Crystal & Symmetry & System & Theory & Remark & Electronic heat capacity coefficient γ [mJ/(mol K²)] & experimental value \\
\hline
TiCu$_2$ & Cmcm & - & PBEsol+DMFT & - & 4.287 & - \\
IrNiSe$_4$ & C2/m & 2D form, 2 layers & PBEsol+DMFT & - & 10.860 & - \\
RhPtAgAl & F$\bar{4}$3m & at 10 GPa & PBEsol+DMFT & - & 5.060 & - \\
Ti2Ta2C3 & C2/m & - & PBEsol+DMFT & - & 4.480 & - \\
Ti$_2$VAg & P4$_2$/mmc & - & PBEsol+DMFT & - & 12.000 & - \\
Hf$_3$MnP$_4$ & P3m1 & - & PBEsol+DMFT & - & 11.040 & - \\
delafossite PdCoO2 & R-3m & +2.4% shear strain between [11-20] and [0001] & PBEsol+DMFT & - & 1.408 & unstrained PdCoO2 (R-3m): Sommerfeld coefficient 1.28 mJ/(mol K²) \\
Ti$_4$WC$_4$N & R$\bar{3}$m & - & PBEsol+DMFT & - & 9.94 & - \\
TiFe$_2$Ga & P4/mmm & - & PBEsol+DMFT & - & 14.856 & - \\
Pt2RhCu3 & P4/mmm & - & PBEsol+DMFT & - & 26.940 & - \\
NiCuZnAl & Cmm2 & - & PBEsol+DMFT & - & 3.276 & - \\
Bi$_2$CuO$_4$ & I4/mmm & (100) facet, 5.9 Å film & PBEsol+DMFT & - & 5.068 & - \\
YScRhNi & F$\bar{4}$3m & - & PBEsol+DMFT & - & 6.292 & - \\
ordered Hf$_{1.5}$Ti$_{0.5}$BiAs & P$\bar{3}$m1 & P-3m1 order with 0% unlike pairs & PBEsol+DMFT & - & 2.740 & - \\
IrNi & P4/mmm & - & PBEsol+DMFT & - & 5.998 & - \\
Ta$_3$Ir$_2$PdGaIn$_2$ & Amm2 & - & PBEsol+DMFT & - & 9.225 & - \\
MoB & Pnma & - & PBEsol+DMFT & - & 3.206 & MoB (phase not stated): Sommerfeld coefficient 2.32 mJ/(mol K²) \\
1T''-VTe$_2$ & - & - & PBEsol+DMFT & - & 8.952 & - \\
Nb$_4$W$_5$ & I4/mmm & +2.4% uniaxial strain along [110] & PBEsol+DMFT & - & 12.456 & - \\
VSn$_2$TaTe$_7$Se & Pm & at 2 GPa & PBEsol+DMFT & - & 14.54 & - \\
1T-PdSe$_2$ & P$\bar{3}$m1 & - & PBEsol+DMFT & - & 3.051 & - \\
Zr$_2$TiN & Immm & (010) facet, 4.1 Å film & PBEsol+DMFT & - & 6.436 & - \\
CoPd$_2$PtTe$_6$ & R$\bar{3}$ & at 2 GPa & PBEsol+DMFT & - & 11.81 & - \\
Hf$_2$NbCN & R3m & - & PBEsol+DMFT & - & 3.120 & - \\
Ba$_2$TiCuN & P4/mmm & - & PBEsol+DMFT & - & 22.505 & - \\
VRu$_5$ & Cmmm & - & PBEsol+DMFT & - & 19.188 & - \\
TiCoAl$_2$ & P4/mmm & - & PBEsol+DMFT & - & 11.344 & - \\
Ta$_2$VC & P6$_3$/mmc & on the lattice of Ta2AlC & PBEsol+DMFT & - & 17.900 & - \\
HfVSi & P4/nmm & - & PBEsol+DMFT & doubtful: differences from other cells or methods may come from unequal k-meshes, smearings or other settings & 3.399 & - \\
2H-NbSe$_2$ & - & - & PBEsol+DMFT & - & 8.415 & Sommerfeld coefficient 18.51 mJ/(mol K²) (2H) \\
VSn2S3Te2Se & Cm & - & PBEsol+DMFT & - & 36.711 & - \\
Ti$_2$MnFeIr$_2$Al$_2$ & P$\bar{4}$m2 & - & PBEsol+DMFT & - & 30.384 & - \\